DFT results

Crystal  Symmetry  Case  Functional  Remark  Theoretical Eg [eV]  experimental value
Ba15Sr8EuAs16  P1, #1  -  r2SCANh  -  0.91  -
Sr2FeTaO6  P21/c  -  GW (G0W0@r2SCAN)  -  3.24  Sr2FeTaO6 (alloy, Pnma): band gap 2.08 eV (nanostructure, diffuse reflectance)
KBi2NbSe6  C2/m, #12  -  r2SCANh  doubtful  0.73  -
Nb12PdGa3  Pmmm  -  r2SCAN  -  0.00  -
Cs2TlGe3F9  P1, #1  -  r2SCAN  -  4.42  -
Ag2MnTi2S6  P-31m, #162  -  HSE06  -  0.97  -
chromium sulfide chloride  P3m1, #156  isolated sheet, 3 layers  r2SCAN+rVV10  -  0.63  -
rutile tin dioxide  P4_2/mnm, #136  -1% biaxial strain in the (110) plane  HSE06  -  3.01  unstrained SnO2 (rutile, P42/mnm): band gap 3.8 eV (powder, UV-vis-NIR diffuse reflectance)
NiPd2Pt9  P4/mmm, #123  -  HSE06  -  0.00  -
Cs2ScSe3  Cmcm, #63  -  HSE06  -  0.00  -
Ga2SeTe2  Cc, #9  -  DD-RSH-CAM  -  2.24  Ga2SeTe2 (defect zincblende, vacancies without long-range order, F-43m): band gap 1.27 eV (optical transmission and reflectance)
Li3Pa2PuSe6  C2/m, #12  -  r2SCAN  -  0.12  -
MoZn  P2_1/m, #11  -  r2SCAN  -  0.00  -
CsRbTiSe2S  C2/m, #12  -  r2SCAN+rVV10  -  1.52  -
La2MgAu3Ge4  P-4m2, #115  -  r2SCAN  -  0.00  -
Y3Au4Al7  C2/m, #12  -  r2SCAN  -  0.00  -